Simulation summary

| Formula | Symmetry | System | Theory | Remark | Result | lab value |
|---|---|---|---|---|---|---|
| tetragonal CoNi₂Ga₃ | P4/mmm | under 4 GPa | AM05 | - | V/N 11.4 Å³ per atom | - |
| hexagonal TaMnGaC | P6₃mc | - | DFT (r2SCAN) | - | σ_abs/V for a small spherical nanoparticle in water at λ = 400–700 nm 12 μm²/μm³; σ_abs/V for a small spherical nanoparticle in water at λ = 700–1350 nm 4.7 μm²/μm³ | - |
| hexagonal Sr₅Ir₃O₁₂ | P6̄2m | neutral O vacancy (VO), 3f position, fractional coordinates 0.79, 0, 0, O-rich chemical potential | DFT (r2SCAN) | - | ΔE_f 3.51 eV | - |
| rhombohedral ScCl₃ | R3̄ | at T = 300 K | r2SCAN+rVV10 | - | cubic-to-harmonic force ratio in percent at classical thermal displacements 19; percentage of the inverse lifetime of heat-carrying phonons due to four-phonon collisions 15; percentage of κ_lat carried by phonon coherences 6 | - |
| orthorhombic Sr₂Au₃Ga₅ | Ibam | neutral Sr vacancy (VSr), Sr-rich limit | DFT (r2SCAN) | - | formation energy without structural relaxation 3.64 eV | - |
| orthorhombic CrO(OH) | Pmn2₁ | at T = 600 K | r2SCAN+U | - | κ_L 20 W/m-K; isotopically pure lattice thermal conductivity 21 W/m-K; phonon thermal conductivity κ_ph in grains of size 100 nm 14 W/m-K; lattice component of thermal diffusivity 5.0 mm²/s; isochoric heat capacity Cv 4.11 MJ/(m³ K); C_v-weighted anharmonic phonon linewidth as % of frequency 1.5 | - |
| tetragonal Sm₂Pd₂Pb | P4/mbm | - | DFT (r2SCAN) | - | unscreened Drude plasma frequency ħω_p 4.02 eV; lowest bare plasma energy over all polarisations 3.45 eV; lowest plasmon energy 10.67 eV; fraction of incident sunlight absorbed by an opaque specimen 43 %; visible light transmission (VLT) through a 10 nm film 28 %; bandwidth of hyperbolic dispersion 0.00 eV | - |
| trigonal HfW₂S₂Se₄ | P3m1 | - | r2SCAN+rVV10 | - | V/N 21.1 Å³ per atom | - |
| (001) cubic HoB₁₂ surface | Fm3̄m | 7.4-Å-thick slab | DFT-PBEsol | doubtful | electronic density of states near the Fermi level (within about 0.2 eV) 0.530 states/eV per atom; spin polarization near the Fermi level -49.34 % | - |
| Ag2GeSiTe4 | Fmm2 | - | hybrid DFT (HSE06) | - | calculated E_g^dir 0.657 eV | - |
| 6H-SiC | - | - | DFT (r2SCAN) | - | r2SCAN-BTE phonon thermal conductivity at room temperature, maximised over all directions 420.91 W/m-K | - |
| orthorhombic YScS₃ | Pnma | at T = 600 K | DFT (r2SCAN) | - | cubic-to-harmonic force ratio in percent at classical thermal displacements 24; percentage of the inverse lifetime of heat-carrying phonons due to four-phonon collisions 25; percentage of κ_lat carried by phonon coherences 35 | - |
| V2Rh3Pt4 | C2/m | - | DFT (r2SCAN) | - | V 3d contribution to N(E_F) in states per eV per V atom 1.13; Rh 4d contribution to N(E_F) in states per eV per Rh atom 1.05; Pt 5d contribution to N(E_F) in states per eV per Pt atom 0.61 | - |
| Rb2Na2SeTe | P4mm | - | DFT (LDA) | - | VRH shear modulus G 10.21 GPa; Young's modulus E in the Hill approximation 26.61 GPa; elastic tensor component C11 41.24 GPa; elastic tensor component C12 8.54 GPa; elastic tensor component C13 17.35 GPa | - |
| hexagonal HfPt₂Zn₃ | P6/mmm | - | DFT (r2SCAN) | - | stiffness coefficient c11 268 GPa; stiffness coefficient c12 136 GPa; stiffness coefficient c13 107 GPa; stiffness coefficient c33 309 GPa; stiffness coefficient c44 53.3 GPa | - |
| orthorhombic Mn₂GeO₄ | Pnma | - | r2SCAN+U | - | B/G ratio 2.58; speed of sound (longitudinal) 6.19 km s⁻¹; shear wave velocity 3.13 km s⁻¹; mean sound velocity v_m 3.51 km s⁻¹; T_Debye 453 K; theoretical minimum κ_L 1.3 W/m-K | longitudinal speed of sound 6.1 km/s (polycrystal, 98.5% dense, ultrasonic pulse superposition), transverse speed of sound 3.3 km/s (olivine structure, polycrystal, bulk density 4.72 g/cm3) |
| ZnSnBiAs | R3m | - | r2SCAN+rVV10 | - | ΔH_f 0.03 eV per atom | - |
| Sc4SnN2S | P-6m2 | 119Sn Mössbauer spectrum | DFT (r2SCAN) | - | isomer shift (IS) at the Sn site relative to CaSnO₃ or SnO₂ 2.13 mm/s; nuclear quadrupole splitting of Sn 2.76 mm/s; principal EFG component V_zz at the Sn site -33.3 ×10²¹ V/m²; η_Q(Sn) 0.00 | - |
| matlockite-type BaIF | P4/nmm | - | r2SCAN+rVV10 | - | rigidity modulus 18.5 GPa; modulus of elasticity 47.1 GPa; Poisson's ratio 0.28; volumetric mass density 5.50 g cm⁻³; hydrostatic bulk modulus 33.8 GPa; elastic anisotropy (universal index) 1.1 | bulk modulus 47 GPa; BaIF (P4/nmm): density 5.45 g/cm³ (Eu-doped) |
| (010) triclinic RbCdGeAs₂ surface | P1̄ | 15.6-Å-thick slab | HISS | - | surface ionization energy 4.16 eV | - |
| CsYTe2 | R-3m | - | r2SCAN+rVV10 | - | electron effective mass m_n* (density of states) 1.2 m_e; CB effective density of states at room temperature 3.4e+19 cm^-3; energy separation between the two lowest conduction bands 1.84 eV; effective mass of holes 0.55 m_e; hole DOS mass m_dh 1.1 m_e; valence band effective density of states N_v at room temperature 3e+19 cm^-3 | - |
| rhombohedral Ti₄Pd₂Zn | R3̄m | - | DFT (r2SCAN) | - | net spin moment 0.00 Bohr magnetons per atom | - |
| bixbyite Y₂O₃ | Ia3̄ | migration of the In interstitial, q = +1 | DFT (r2SCAN) | - | ΔE_m for 3D migration 1.04 eV | - |
| tetragonal Ba₂Ag₂ZnO₂Te₂ | I4/mmm | - | DFT (r2SCAN) | - | ΔH_f -1.48 eV per atom | - |